Q: What does r²SCAN give for Mn6V5Ta (space group Cmmm)?
A: The mean atomic volume is 13 Å³ per atom.

Q: What does r²SCAN give for Zr2La2O7 (space group Cmc21)?
A: The mean atomic volume is 15 Å³ per atom.
In experiments on Zr2La2O7 (Fd-3m), the volume is 14.35 Å³/atom (diffraction).

Q: What does HSE06 give for SnSSe (space group I212121)?
A: The mean atomic volume is 32 Å³ per atom.

Task: estimate the r²SCAN result for MnCo2Se4 (space group Fd-3m).
Answer: mean atomic volume 19 Å³ per atom

Q: What does GGA-PBEsol give for HfTi5 (space group Amm2)?
A: The mean atomic volume is 17 Å³ per atom.

Q: What does r²SCAN+D3(BJ) give for VTa3C2Si2 (space group Pm)?
A: The mean atomic volume is 13 Å³ per atom.

Q: What does r²SCAN+U+rVV10 give for Mn9Cu6O20 (space group Cm)?
A: The mean atomic volume is 10 Å³ per atom.

Task: estimate the r²SCAN result for Ir4NiSc5 (space group P4/mmm).
Answer: mean atomic volume 16 Å³ per atom

Task: estimate the r²SCAN result for Cu3Ca4Si (space group Pmm2).
Answer: mean atomic volume 24 Å³ per atom

Task: estimate the PET-OMAD-S (machine-learned potential) result for Sc6Sn2SiTe3 (space group C2/m).
Answer: mean atomic volume 24 Å³ per atom

Task: estimate the WC result for SbAlF6 (space group R-3).
Answer: mean atomic volume 13 Å³ per atom

Q: What does r²SCAN+rVV10 give for KGeAsSe3 (space group P21/m)?
A: The mean atomic volume is 27 Å³ per atom.